Within DFT (r2SCAN), NiTmGe [Pnma] is found to have a bulk modulus K of 122 GPa.
IrMo$_{3}$ [Pm$\bar{3}$n] was studied in DFT (r2SCAN), where its bulk modulus K equals 299 GPa.
Ag2Se [I4132] was studied in DFT (r2SCAN), where its bulk modulus K equals 57 GPa.
Within PET-MAD-S 1.6 (machine-learned potential), ZnBe$_{2}$SSe$_{2}$ [Cmc2$_{1}$] is found to have a bulk modulus K of 79 GPa.
Within GAM, Sr5PbS6 [P-31m] is found to have a bulk modulus K of 46 GPa.
RuNi$_{4}$Zr [F$\bar{4}$3m] was studied in DFT (r2SCAN), where its bulk modulus K equals 202 GPa.
rhombohedral Co12ErB6 [R-3m] was studied in DFT (r2SCAN), where its bulk modulus K equals 218 GPa.
Within DFT-PBEsol, CuPtPS$_{2}$ [Cmc2$_{1}$] is found to have a bulk modulus K of 136 GPa.
hexagonal MnHoO$_{3}$ [P6$_{3}$cm] was studied in AM05, where its bulk modulus K equals 165 GPa.
AgAlGeS4 [I-4] was studied in DFT-PBEsol, where its bulk modulus K equals 40 GPa.
Within PET-OMat-S (machine-learned potential), Pd$_{5}$Ir [C2/m] is found to have a bulk modulus K of 173 GPa.
CdMg$_{7}$ [P$\bar{6}$m2] was studied in DFT (r2SCAN), where its bulk modulus K equals 43 GPa.
RhTiAs [F$\bar{4}$3m] was studied in PET-OMat-S (machine-learned potential), where its bulk modulus K equals 136 GPa.
C26H32N2 [P-1] was studied in r2SCAN+rVV10, where its bulk modulus K equals 13 GPa.
Within DFT (r2SCAN), Ga$_{7}$Cu$_{2}$Ru [P4/mnc] is found to have a bulk modulus K of 114 GPa.
V [Im-3m] was studied in revPBE, where its bulk modulus K equals 176 GPa. As measured, V (Im-3m) has a bulk modulus of 156 GPa (polycrystal, 298 K).
Within DFT (r2SCAN), Pt$_{2}$RhMo [I$\bar{4}$m2] is found to have a bulk modulus K of 292 GPa.
Within r2SCAN+U, Lu2Mo4O15 [P-1] is found to have a bulk modulus K of 70 GPa.
HfWMn4 [F-43m] was studied in DFT (r2SCAN), where its bulk modulus K equals 115 GPa.
scheelite-type CaMoO4 [I41/a] was studied in DFT (r2SCAN), where its bulk modulus K equals 85 GPa. Measurements on it find a bulk modulus of 81.5 GPa (powellite (scheelite type), K' fixed at 4, high-pressure X-ray diffraction).
GaCaTeO$_{6}$ [P$\bar{3}$1c] was studied in DFT (r2SCAN), where its bulk modulus K equals 107 GPa.
Within r2SCAN+rVV10, NaCl-type TbN is found to have a bulk modulus K of 175 GPa. In the lab, it shows a bulk modulus of 176 GPa (high-pressure X-ray powder diffraction to 43 GPa).
Hf$_{2}$Si [I4/mcm] was studied in DFT (r2SCAN), where its bulk modulus K equals 148 GPa.
Within DFT-PBEsol, Al$_{2}$CaF$_{8}$ [P2$_{1}$/m] is found to have a bulk modulus K of 50 GPa.